Simulation summary

compound, space group, case, theory, result, measured
InRh2Ta2, "I4/mmm, tetragonal", -, PBEsol+DMFT, linear specific heat coefficient γ 9.920 mJ/(mol K²), -
V4Al3NiO16, "P-1, triclinic", -, "harmonic phonons (r²SCAN+U, with PBEsol+U's Born charges)", upper limit over lower limit of the lowest-frequency gap in the r2SCAN+U phonon spectrum (set to 1 without a gap) 1.11; zero-point vibrational energy (ZPVE) calculated with r2SCAN+U 83.5 meV/atom; vibrational entropy at 298 K (r2SCAN+U) 348 J/(mol K); vibrational heat capacity C_v at 298 K from r2SCAN+U harmonic phonons 410 J/(mol K), -
In5Mg6Sb, "P2/m, monoclinic", -, r²SCAN, hull distance 77 meV/atom; cohesive energy 2.20 eV atom⁻¹; total density of states (TDOS) at E_F 0.38 per eV per atom; γ_band 10.7 mJ/(mol K²); density ρ 5.07 g/cm^3; formation energy per atom including spin-orbit coupling -0.136 eV atom⁻¹, -
Sc4GaN3, P63/mmc, -, r²SCAN, hull distance 23 meV/atom; cohesive energy 5.95 eV atom⁻¹; total density of states (TDOS) at E_F 0.23 per eV per atom; γ_band 4.32 mJ/(mol K²); density ρ 4.47 g/cm^3, -
AlRe2Mg, "P4mm, tetragonal", -, "r²SCAN, harmonic, at constant volume", C_V(298 K) from r2SCAN harmonic phonons 89.2 J/(mol K), -
Sc3Se2S2, C2/m, -, "r²SCAN+rVV10, harmonic, at constant volume", C_V(298 K) from r2SCAN harmonic phonons 160.3 J/(mol K), -
Ni8BaP4, "I4/m, tetragonal", -, r²SCAN, hull distance 5 meV/atom; cohesive energy 4.74 eV atom⁻¹; total density of states (TDOS) at E_F 0.57 per eV per atom; γ_band 17.4 mJ/(mol K²); density ρ 6.93 g/cm^3, -
FeN4, "P-1, triclinic", "-3% (001) biaxial strain, out-of-plane dimension fixed", PBEsol+DMFT, linear specific heat coefficient γ 4.350 mJ/(mol K²), -
RuLiO3, "Pnma, orthorhombic", -, PBEsol+DMFT, linear specific heat coefficient γ 13.585 mJ/(mol K²), -
CaMgZn4, F-43m, -, r²SCAN, hull distance 44 meV/atom; cohesive energy 1.83 eV atom⁻¹; total density of states (TDOS) at E_F 0.34 per eV per atom; γ_band 4.86 mJ/(mol K²); density ρ 5.05 g/cm^3, -
BaTeSe, "Imm2, orthorhombic", -, r²SCAN+rVV10, hull distance 101 meV/atom; cohesive energy 3.97 eV atom⁻¹; total density of states (TDOS) at E_F 0.19 per eV per atom; γ_band 1.38 mJ/(mol K²); density ρ 5.40 g/cm^3; formation energy per atom including spin-orbit coupling -1.493 eV atom⁻¹, -
RhPtZnGa, F-43m, -, r²SCAN, hull distance 53 meV/atom; cohesive energy 4.50 eV atom⁻¹; total density of states (TDOS) at E_F 0.61 per eV per atom; γ_band 5.76 mJ/(mol K²); density ρ 13 g/cm^3; formation energy per atom including spin-orbit coupling -0.621 eV atom⁻¹, -
Ca3MgIn4, P4/mmm, -, r²SCAN, hull distance 52 meV/atom; cohesive energy 2.67 eV atom⁻¹; total density of states (TDOS) at E_F 0.35 per eV per atom; γ_band 6.72 mJ/(mol K²); density ρ 4.69 g/cm^3, -
Li4Zn(NH2)6, C2221, -, r²SCAN, isochoric molar heat capacity at 50 K 37 J/(mol K); isochoric molar heat capacity at 100 K 101 J/(mol K); isochoric molar heat capacity at 200 K 225 J/(mol K); isochoric molar heat capacity at 298 K 304 J/(mol K); isochoric molar heat capacity at 600 K 405 J/(mol K); isochoric molar heat capacity at 1000 K 460 J/(mol K), -
Ti2VZnC, P4/mmm, -, r²SCAN, hull distance 65 meV/atom; cohesive energy 5.10 eV atom⁻¹; total density of states (TDOS) at E_F 0.59 per eV per atom; γ_band 6.95 mJ/(mol K²); density ρ 5.42 g/cm^3, -
CePd6Bi, P4/mmm, -, r²SCAN, hull distance 21 meV/atom; cohesive energy 4.38 eV atom⁻¹; total density of states (TDOS) at E_F 0.48 per eV per atom; γ_band 9.04 mJ/(mol K²); density ρ 11.76 g/cm^3; formation energy per atom including spin-orbit coupling -0.500 eV atom⁻¹, -
La5Ca3Se8, "R-3m, rhombohedral", -, r²SCAN+rVV10, hull distance 44 meV/atom; cohesive energy 5.34 eV atom⁻¹; total density of states (TDOS) at E_F 0.39 per eV per atom; γ_band 14.6 mJ/(mol K²); density ρ 5.51 g/cm^3, -
MnPO4F, "P-1, triclinic", -, r²SCAN+U, isochoric molar heat capacity at 50 K 9.8 J/(mol K); isochoric molar heat capacity at 100 K 37.1 J/(mol K); isochoric molar heat capacity at 200 K 85.4 J/(mol K); isochoric molar heat capacity at 298 K 114.1 J/(mol K); isochoric molar heat capacity at 600 K 151.9 J/(mol K); isochoric molar heat capacity at 1000 K 165.2 J/(mol K), -
Fe8SbAs2P, Imm2, -, PBEsol+DMFT, linear specific heat coefficient γ 226.1 mJ/(mol K²), -
Ru3WNbTa, "P4mm, tetragonal", -, PBEsol+DMFT, linear specific heat coefficient γ 14.352 mJ/(mol K²), -
GaNb4C2, "P6_3/mmc, hexagonal", "double counting: fixed, bands: pbesol, kelvin: 600", PBEsol+DMFT at 600 K with a fixed double counting, "minimum of the magnetic-ion character at the VBM and at the CBM (DMFT, 0 if gapless or if the gap is set by a wide band) 0.00 %; electronic heat capacity coefficient by DMFT 11.095 mJ/(mol K²)", -
V2Cd2O7, "C2/m, monoclinic", -, GGA-PBEsol, average Grüneisen parameter at 300 K 0.441; molar heat capacity at constant pressure and 300 K 210.8 J/(mol K); S(298.15 K) 257.1 J/(mol K), "heat capacity 223 J/(mol K) (320 K, differential scanning calorimetry)"
xenotime YPO4, "I4_1/amd, tetragonal", -, r²SCAN, mean linear expansion coefficient α at 300 K 4.476 10⁻⁶/K; linear thermal expansivity normal to the c-axis at 300 K 4.309 10⁻⁶/K; c-axis coefficient of thermal expansion (CTE) at 300 K 4.810 10⁻⁶/K; average Grüneisen parameter at 300 K 0.857; molar heat capacity at constant pressure and 300 K 98.94 J/(mol K); S(298.15 K) 90.84 J/(mol K), "linear thermal expansion coefficient 5.4 10⁻⁶/K (xenotime, high-temperature XRD), linear thermal expansion coefficient 5.9 10⁻⁶/K (zircon, along c, 293 to 793 K, high-temperature XRD), heat capacity 99.24 J/(mol K) (298.15 K, experimental value quoted from Gavrichev et al. 2010), standard entropy 93.84 J/(mol K) (298.15 K, experimental value quoted from Gavrichev et al. 2010)"
Mn5B6, "Cmmm, orthorhombic", -, r²SCAN, S_vib at 50 K 2 J/(mol K); S_vib at 100 K 20 J/(mol K); S_vib at 200 K 84 J/(mol K); S_vib at 298 K 147 J/(mol K); S_vib at 600 K 302 J/(mol K); S_vib at 1000 K 433 J/(mol K), -
Cu3Ge, "Imm2, orthorhombic", -, r²SCAN, hull distance 77 meV/atom; cohesive energy 3.81 eV atom⁻¹; total density of states (TDOS) at E_F 0.25 per eV per atom; γ_band 2.40 mJ/(mol K²); density ρ 8.75 g/cm^3, -
Cu4Nb, "Pmma, orthorhombic", -, "PET-MAD, harmonic, at constant volume, on a structure that the potential relaxed and DFT didn't", harmonic heat capacity at 298 K by a learned potential 117.5 J/(mol K), -
ZnCuTiSc, "F-43m, cubic", -, r²SCAN, hull distance 76 meV/atom; cohesive energy 3.72 eV atom⁻¹; total density of states (TDOS) at E_F 0.55 per eV per atom; γ_band 5.24 mJ/(mol K²); density ρ 5.64 g/cm^3, -
TlPO4, Cmcm, -, r²SCAN, S_vib at 50 K 13.8 J/(mol K); S_vib at 100 K 39.0 J/(mol K); S_vib at 200 K 84.0 J/(mol K); S_vib at 298 K 120.6 J/(mol K); S_vib at 600 K 203.4 J/(mol K); S_vib at 1000 K 273.6 J/(mol K), -
BiPuO4, I41/amd, -, r²SCAN, hull distance 33 meV/atom; cohesive energy 5.13 eV atom⁻¹; total density of states (TDOS) at E_F 0.26 per eV per atom; γ_band 3.66 mJ/(mol K²); density ρ 10.8 g/cm^3; formation energy per atom including spin-orbit coupling -2.264 eV atom⁻¹, -
Ni3Se4, "R-3m, rhombohedral", -, PBEsol+DMFT, linear specific heat coefficient γ 8.631 mJ/(mol K²), -
YbCsS2, "P6_3/mmc, hexagonal", -, r²SCAN+rVV10, isochoric molar heat capacity at 50 K 37.6 J/(mol K); isochoric molar heat capacity at 100 K 68.0 J/(mol K); isochoric molar heat capacity at 200 K 89.2 J/(mol K); isochoric molar heat capacity at 298 K 94.8 J/(mol K); isochoric molar heat capacity at 600 K 98.4 J/(mol K); isochoric molar heat capacity at 1000 K 99.2 J/(mol K), -
hexagonal Ir2YBa3O9, -, -, r²SCAN, S_vib at 50 K 40 J/(mol K); S_vib at 100 K 122 J/(mol K); S_vib at 200 K 267 J/(mol K); S_vib at 298 K 381 J/(mol K); S_vib at 600 K 615 J/(mol K); S_vib at 1000 K 800 J/(mol K), -